DFT (PBEsol) gives EuIr₂Ge₂ (#139) a ΔH_f of -0.74 eV atom⁻¹.

DFT (r2SCAN) gives Ba₂Al₃Ge (#25) a K_0 of 43 GPa.

hybrid DFT (HSE06) gives In₂(CN₂)₃ (#167) a theoretical band gap E_g of 3.37 eV.

DFT (r2SCAN) predicts that PrCdTl (P63/mmc) has a K_0 of 58 GPa.

DFT (r2SCAN) gives MgPd2Sb (Fm-3m) a Pd 4d electron count per atom (filled states) of 9.5, a centroid of the occupied Pd 4d PDOS (E_F = 0) of -3.34 eV, a Sb 5s electron count per atom (filled states) of 1.6, a centroid of the occupied Sb 5s PDOS (E_F = 0) of -10.14 eV, a Sb 5p electron count per atom (filled states) of 3.8 and a centroid of the occupied Sb 5p PDOS (E_F = 0) of -4.22 eV.

r2SCAN + spin-orbit coupling gives SrAu2P4 (Fddd) (remark: The undoped crystal's own electrons and holes change the coefficient by 10 μV/K or more up to 10¹⁸ per cm³ at 300 K, up to 10¹⁹ at 600 K and up to 10²⁰ at 900 K, and the second set's often at heavier doping and lower temperature too. Those values hang on the gap, and on giving electrons and holes the same relaxation time. r2SCAN usually makes a gap too narrow. HSE06 gives these bands a gap of 0.45 eV) an undoped c-axis Seebeck coefficient at 300 K of -510 μV K⁻¹, an undoped c-axis Seebeck coefficient at 600 K of -382 μV K⁻¹ and an undoped c-axis Seebeck coefficient at 900 K of -330 μV K⁻¹.

hybrid DFT (HSE06) predicts that CsRb₂MoCl₈ (#10) has a theoretical band gap E_g of 0.00 eV.

PBEsol+DMFT predicts that a neutral Fe-on-Ga antisite defect in Fe₃Ga (#223) (32 atoms per supercell) has a largest lasting magnetic moment of any d shell in the paramagnetic regime of 1.775 μB and a maximum equal-time d-shell moment of 2.358 μB.

DFT (r2SCAN) predicts that Ca₂HfSnN₄ (#10) has a vibrational Helmholtz energy A_vib at 50 K of 60 meV atom⁻¹, a vibrational Helmholtz energy A_vib at 100 K of 59 meV atom⁻¹, a vibrational Helmholtz energy A_vib at 200 K of 50 meV atom⁻¹, a vibrational Helmholtz energy A_vib at 298 K of 33 meV atom⁻¹, a vibrational Helmholtz energy A_vib at 600 K of -57 meV atom⁻¹ and a vibrational Helmholtz energy A_vib at 1000 K of -232 meV atom⁻¹.

DFT (r2SCAN) gives MgTi2CoIr2Al2 (P-4m2) a V/N of 14.3 Å3/atom.

Boltzmann equation in r2SCAN+rVV10 predicts that TlSe-type thallium indium disulfide has a Wigner coherence term as a fraction of the total lattice thermal conductivity at 300 K (r2SCAN, Boltzmann transport) of 12.93 %, a ratio of maximum to minimum directional lattice thermal conductivity at 300 K from the Boltzmann transport equation with the r2SCAN functional of 5.05, a 300 K lattice thermal conductivity (LTC) in the lowest-κ direction from r2SCAN Boltzmann transport calculations of 0.41 W/mK, a ⟨Γ/ω⟩ (phonon BTE, r2SCAN, 300 K) of 7.50 %, a Tr(κ_L)/3 at 300 K from DFT (r2SCAN) and the Boltzmann transport equation of 0.96 W/mK and a r²SCAN+rVV10 κ_l,avg at T = 300 K and grain size d = 20 nm of 0.786 W/mK.

DFT (r2SCAN) gives Dion–Jacobson potassium calcium niobate (#11) a V/N of 13.8 Å3/atom. Experimentally, it has a volume of 13.85 Å³/atom (diffraction).

r2SCAN+rVV10 predicts that Cd2As2PI (C2/c) has an electric field gradient V_zz at Cd of -15.4 ×10²¹ V/m², a η_Q(Cd) of 0.62, an electric field gradient V_zz at As of -20.0 ×10²¹ V/m², a η_Q(As) of 0.59, a magnitude of C_Q(As) of 150 MHz and a highest As NQR frequency of 79.4 MHz.

DFT (r2SCAN) gives BaRh₂Ge₄S₆ (#61) an effective mass of electrons along the crystallographic a axis of 0.47 m₀, an electron effective mass along [001] of 0.81 m₀ and an electron mass parallel to the b-axis of 1.1 m₀.

DFT (r2SCAN) predicts that Sc₃SbSe₂ (#15) has a ΔH_f of -1.57 eV atom⁻¹.

MACE-MPA-0 (machine-learned potential) predicts that La₃P₂Se (#71) (cell parameters taken from La₃P₂S) has a frequency of the lowest Γ-point optical mode (negative values denote imaginary frequencies) of 85.52 cm⁻¹.

r2SCAN+rVV10 predicts that Rh(111)/TiO₂(101) (rutile type) (remark: this method failed a lab check: a work of adhesion's change between two substrates) has an interface separation energy of 1.52 J m⁻², a work of adhesion W_ad (at most 2γ_metal) of 1.52 J m⁻² and a wetting angle of 116 degrees.

B3LYP predicts that CsGdHgSe₃ (#63) (based on the r²SCAN-rVV10 crystal structure) has a theoretical band gap E_g of 2.67 eV. As measured, it has a band gap of 2.53 eV (orthorhombic, single crystal, (001) face).

DFT (r2SCAN) predicts that RbLiNp₂S₄ (#63) has a m_h* (∥ a) of 1.2 m₀ and an effective hole mass parallel to b of 23 m₀.

DFT (r2SCAN) predicts that Ba₃CuIn (#12) has a V/N of 43.1 Å3/atom.

r2SCAN+rVV10 predicts that La₃YBi₄ (#65) has an average net Bader charge per La atom of 1.55 e, an average net Bader charge per Y atom of 1.72 e and an average net Bader charge per Bi atom of -1.59 e.

hybrid DFT (HSE06) predicts that an interstitial F atom in glassy O₆₀Sr₂₀Ti₂₀ (remark: this method failed its lab check; a learned potential made the glass) has a CTL standard deviation across sites, (0/-1), relative to E_VBM of 0.23 eV.

r2SCAN+U gives CsRbNpF₆ (#163) a magnitude of C_Q(Rb) of 12.4 MHz, a highest Rb NQR frequency of 6.18 MHz, an electric field gradient V_zz at F of 2.88 ×10²¹ V/m² and a η_Q(F) of 0.11.

DFT (r2SCAN) predicts that HfPd₅Zn (#123) has an electric field gradient V_zz at Hf of -3.43 ×10²¹ V/m², a η_Q(Hf) of 0.00, a magnitude of C_Q(Hf) of 279 MHz, a highest Hf NQR frequency of 59.9 MHz, an electric field gradient V_zz at Zn of -1.56 ×10²¹ V/m² and a η_Q(Zn) of 0.00.

hybrid DFT (HSE06) predicts that Pb₂ZrO₂Se₂ (#139) has a K_0 of 85 GPa.

DFT (r2SCAN) gives Ta₅VPdAu (#25) ((1+1) SL) a magnetic moment of 0.20 μB/atom.

DFT (r2SCAN) gives Ti3AuC (Cmcm) a K_0 of 169 GPa.

DFT (r2SCAN) gives Bi₃Al₅O₁₂ (#230) a one-dimensional r.m.s. amplitude of vibration of bismuth atoms at 0 K of 0.033 Å, a one-dimensional r.m.s. amplitude of vibration of aluminum atoms at 0 K of 0.043 Å and a one-dimensional r.m.s. amplitude of vibration of oxygen atoms at 0 K of 0.054 Å.

PBEsol+SOC gives Ba₂SrRuSe₆ (#148) a theoretical band gap E_g of 0.00 eV.

DFT (PBEsol) predicts that Ce₂CuRh₅B₂ (#139) has a density of 10.03 g/cm³, a mean NN distance of 2.249 Å, an a-axis length of 5.921 Å, a lattice parameter c of 8.313 Å and a mean bond length between the Cu site and its 2 nearest neighbours of 2.027 Å.

DFT (r2SCAN) predicts that TiCrRh₆ (#123) has a K_0 of 244 GPa.

r2SCAN with HSE06 band edges predicts that a Se-on-Zn antisite defect in Zn₃SeS₂ (#9) (4a site at (0.02, 0.41, 0.01)) has a PL FWHM (300 K, hole capture, initial charge -1) of 0.53 eV.